DFT results

CaCePt2As2 [P-3m1] | r2SCAN meta-GGA | energy above the convex hull: 0.0 meV/atom | cohesive energy (E$_{coh}$): 5.14 eV atom⁻¹ | Fermi-level density of states: 0.74 per eV per atom | Sommerfeld parameter γ from the bare DOS at E$_F$: 10.50 mJ/(mol K²) | mass density: 9.26 g/cm^3 | formation energy with SOC: -1.260 eV atom⁻¹
MoSi [P4/nmm, No. 129] | PET-OMAD-S (machine-learned potential) | softest optical mode frequency at q = 0 (negative if unstable): 207.1 cm^-1 | orientation-averaged linear thermal expansion coefficient α$_L$(300 K): 7.040 ×10⁻⁶ K⁻¹ | linear thermal expansion coefficient perpendicular to the c axis at 300 K: 6.402 ×10⁻⁶ K⁻¹ | linear thermal expansivity along c at 300 K: 8.316 ×10⁻⁶ K⁻¹ | mean Gruneisen parameter ⟨γ⟩ (300 K): 1.666 | heat capacity at constant pressure (300 K): 44.40 J/(mol K)
Ga$_6$CoCa [P4/mmm, No. 123] | r2SCAN meta-GGA | energy above the convex hull: 33 meV/atom | cohesive energy (E$_{coh}$): 3.29 eV atom⁻¹ | Fermi-level density of states: 0.35 per eV per atom | Sommerfeld parameter γ from the bare DOS at E$_F$: 6.48 mJ/(mol K²) | mass density: 6.11 g/cm^3
ZnRh$_2$B$_2$ [I4/mmm, No. 139] | PBEsol+DMFT | electronic specific-heat coefficient γ: 3.030 mJ/(mol K²)
Ga$_6$PAs$_4$Sb [Pmm2, No. 25] | DFT (PBEsol) | softest optical mode frequency at q = 0 (negative if unstable): 47.50 cm^-1 | orientation-averaged linear thermal expansion coefficient α$_L$(300 K): 5.119 ×10⁻⁶ K⁻¹ | mean Gruneisen parameter ⟨γ⟩ (300 K): 0.629 | heat capacity at constant pressure (300 K): 278.5 J/(mol K) | S_298.15: 405.7 J/(mol K)
SnCu$_2$Sr$_2$ [C2/c, No. 15] | r2SCAN meta-GGA | energy above the convex hull: 123 meV/atom | cohesive energy (E$_{coh}$): 3.26 eV atom⁻¹ | Fermi-level density of states: 0.18 per eV per atom | Sommerfeld parameter γ from the bare DOS at E$_F$: 2.15 mJ/(mol K²) | mass density: 5.62 g/cm^3 | formation energy with SOC: -0.329 eV atom⁻¹
Pd$_2$Ni$_2$Ti$_2$HfAs$_4$ [Pm, No. 6] | r2SCAN meta-GGA | energy above the convex hull: 37 meV/atom | cohesive energy (E$_{coh}$): 4.82 eV atom⁻¹ | Fermi-level density of states: 0.20 per eV per atom | Sommerfeld parameter γ from the bare DOS at E$_F$: 5.2 mJ/(mol K²) | mass density: 8.57 g/cm^3 | formation energy with SOC: -0.754 eV atom⁻¹
PuGeOSe$_2$ [P2$_1$/m, No. 11] | r2SCAN meta-GGA | cohesive energy (E$_{coh}$): 4.67 eV atom⁻¹ | Fermi-level density of states: 0.71 per eV per atom | Sommerfeld parameter γ from the bare DOS at E$_F$: 8.40 mJ/(mol K²) | mass density: 8.11 g/cm^3 | formation energy with SOC: -1.674 eV atom⁻¹
Ag5In [Amm2] | r2SCAN meta-GGA | energy above the convex hull: 20 meV/atom | cohesive energy (E$_{coh}$): 2.81 eV atom⁻¹ | Fermi-level density of states: 0.24 per eV per atom | Sommerfeld parameter γ from the bare DOS at E$_F$: 3.36 mJ/(mol K²) | mass density: 10.02 g/cm^3
CoAs [Pnma], double counting: fixed, bands: pbesol, kelvin: 600 | PBEsol+DMFT at 600 K with a fixed double counting, paramagnetic | DMFT spectral gap in the paramagnetic state: 0.0 eV | mass renormalisation factor within DMFT: 1.40 | DMFT electronic specific heat coefficient per formula unit: 5.6 mJ/(mol K²) | largest long-time local moment (z component, paramagnetic DMFT): 0.20 μ_B | highest DMFT-calculated instantaneous local moment along the quantization axis: 1.38 μ_B; vs experiment: CoAs (Pnma): band gap 0 eV (a metal, no gap), Sommerfeld coefficient 6.84 mJ/(mol K²) (from 4.5 to 7 K, from the heat capacity, on a single crystal)
RuHf$_2$ [I4/mmm, No. 139] | PBEsol+DMFT | electronic specific-heat coefficient γ: 6.846 mJ/(mol K²)
V5S4 [I4/m], -0.5% uniaxial strain along [001] | PBEsol+DMFT | electronic specific-heat coefficient γ: 18.315 mJ/(mol K²)
Pt$_3$ZnO$_6$ [Cmmm, No. 65], element: Zn | r2SCAN+U, harmonic, at constant volume | phonon heat capacity at 298 K in the harmonic approximation (r2SCAN+U): 182 J/(mol K)
amorphous Hf94Y6 oxide | r2SCAN+rVV10 (remark: a learned potential made the glass) | vibrational entropy S$_{vib}$ at 300 K: 2.47 k_B per atom | zero point energy E$_{ZP}$: 67.1 meV/atom
TiMnFeSb [F-43m] | r2SCAN meta-GGA | energy above the convex hull: 170 meV/atom | cohesive energy (E$_{coh}$): 3.91 eV atom⁻¹ | Fermi-level density of states: 0.88 per eV per atom | Sommerfeld parameter γ from the bare DOS at E$_F$: 8.28 mJ/(mol K²) | mass density: 7.62 g/cm^3 | formation energy with SOC: -0.130 eV atom⁻¹
Sc8IrCu2 [C2/m] | r2SCAN meta-GGA | energy above the convex hull: 1 meV/atom | cohesive energy (E$_{coh}$): 4.65 eV atom⁻¹ | Fermi-level density of states: 0.41 per eV per atom | Sommerfeld parameter γ from the bare DOS at E$_F$: 10.8 mJ/(mol K²) | mass density: 5.07 g/cm^3 | formation energy with SOC: -0.364 eV atom⁻¹
RuV$_2$Hf$_2$ [I4/mmm, No. 139] | r2SCAN meta-GGA | energy above the convex hull: 44 meV/atom | cohesive energy (E$_{coh}$): 6.01 eV atom⁻¹ | Fermi-level density of states: 0.55 per eV per atom | Sommerfeld parameter γ from the bare DOS at E$_F$: 6.55 mJ/(mol K²) | mass density: 10.95 g/cm^3 | formation energy with SOC: -0.345 eV atom⁻¹
Fe13Ge3 [Pm-3m] | r2SCAN, harmonic, at constant volume | C$_v$ (r2SCAN, harmonic, T = 298 K): 366 J/(mol K)
Cu$_3$PtLa$_2$As$_4$ [P-4m2, No. 115] | r2SCAN meta-GGA | energy above the convex hull: 108 meV/atom | cohesive energy (E$_{coh}$): 4.48 eV atom⁻¹ | Fermi-level density of states: 0.29 per eV per atom | Sommerfeld parameter γ from the bare DOS at E$_F$: 6.9 mJ/(mol K²) | mass density: 8.54 g/cm^3 | formation energy with SOC: -0.799 eV atom⁻¹
Mg2WIr5B2 [P4/mbm] | r2SCAN meta-GGA | energy above the convex hull: 26 meV/atom | cohesive energy (E$_{coh}$): 6.40 eV atom⁻¹ | Fermi-level density of states: 0.18 per eV per atom | Sommerfeld parameter γ from the bare DOS at E$_F$: 4.1 mJ/(mol K²) | mass density: 15.06 g/cm^3 | formation energy with SOC: -0.442 eV atom⁻¹
amorphous SiO$_2$–Al$_2$O$_3$–B$_2$O$_3$–ZnO (62.4 mol% SiO$_2$, 14 mol% Al$_2$O$_3$, 13.4 mol% B$_2$O$_3$, 10.2 mol% ZnO) | r2SCAN+rVV10 (remark: a learned potential made the glass) | vibrational entropy S$_{vib}$ at 300 K: 1.77 k_B per atom | zero point energy E$_{ZP}$: 104 meV/atom
antiperovskite SnY$_3$C | r2SCAN, quasi-harmonic to first order, at constant pressure, with the electrons' part, if any | r2SCAN-calculated heat capacity Cp at 300 K: 116.5 J/(mol K)
MnZrP [P2$_1$/m, No. 11] | r2SCAN meta-GGA | energy above the convex hull: 13 meV/atom | cohesive energy (E$_{coh}$): 5.19 eV atom⁻¹ | Fermi-level density of states: 0.46 per eV per atom | Sommerfeld parameter γ from the bare DOS at E$_F$: 3.24 mJ/(mol K²) | mass density: 6.53 g/cm^3
Cu$_2$ThP$_2$ [P-3m1, No. 164] | r2SCAN meta-GGA | constant-volume heat capacity at 50 K: 37.0 J/(mol K) | constant-volume heat capacity at 100 K: 74.5 J/(mol K) | constant-volume heat capacity at 200 K: 105.5 J/(mol K) | constant-volume heat capacity at 298 K: 115.5 J/(mol K) | constant-volume heat capacity at 600 K: 122.0 J/(mol K) | constant-volume heat capacity at 1000 K: 124.0 J/(mol K)
PuAsOSe$_2$ [Pccm, No. 49] | r2SCAN meta-GGA | cohesive energy (E$_{coh}$): 4.41 eV atom⁻¹ | Fermi-level density of states: 0.50 per eV per atom | Sommerfeld parameter γ from the bare DOS at E$_F$: 5.90 mJ/(mol K²) | mass density: 7.66 g/cm^3 | formation energy with SOC: -1.607 eV atom⁻¹
Cr$_6$O$_{11}$ [P-1, No. 2] | HSE06, harmonic, at constant volume | HSE06 harmonic constant-volume heat capacity C$_V$ at 298 K: 296 J/(mol K)
ZrLa$_3$O [Pm-3m, No. 221] | a learned potential, harmonic, on a structure that the potential relaxed and DFT didn't | ω$_{upper}$/ω$_{lower}$ of the lowest phonon gap (MLIP, 1 if none): 1.62 | vibrational zero-point energy calculated with a machine learning force field: 27.1 meV/atom | vibrational entropy at 298 K from a machine-learning potential: 195.5 J/(mol K)
amorphous Co$_{60}$Fe$_{21}$Nb$_{12}$Ta$_7$ (at.%) | r2SCAN meta-GGA (remark: a learned potential made the glass) | vibrational entropy S$_{vib}$ at 300 K: 3.79 k_B per atom | zero point energy E$_{ZP}$: 34.0 meV/atom
RhCa$_2$Ba [Cmcm, No. 63] | r2SCAN meta-GGA | energy above the convex hull: 43 meV/atom | cohesive energy (E$_{coh}$): 3.15 eV atom⁻¹ | Fermi-level density of states: 0.60 per eV per atom | Sommerfeld parameter γ from the bare DOS at E$_F$: 5.68 mJ/(mol K²) | mass density: 3.89 g/cm^3
Co$_2$KS$_2$ [I4/mmm, No. 139] | PBEsol+DMFT | electronic specific-heat coefficient γ: 76.75 mJ/(mol K²)
NbVO4 [P21/c] | harmonic phonons (r2SCAN+U, with PBEsol+U's Born charges) | high-to-low edge ratio of the lowest vibrational band gap in r2SCAN with a Hubbard U correction (1 if no gap exists): 1 | vibrational zero-point energy at the r2SCAN+U level: 69.8 meV/atom | vibrational entropy at 298 K (r2SCAN+U): 100.2 J/(mol K) | phonon heat capacity at 298 K in the harmonic approximation (r2SCAN+U): 112.8 J/(mol K)
Ag$_8$LaSe$_6$ [R-3, No. 148] | r2SCAN meta-GGA | energy above the convex hull: 78 meV/atom | cohesive energy (E$_{coh}$): 3.24 eV atom⁻¹ | Fermi-level density of states: 0.47 per eV per atom | Sommerfeld parameter γ from the bare DOS at E$_F$: 16.7 mJ/(mol K²) | mass density: 6.75 g/cm^3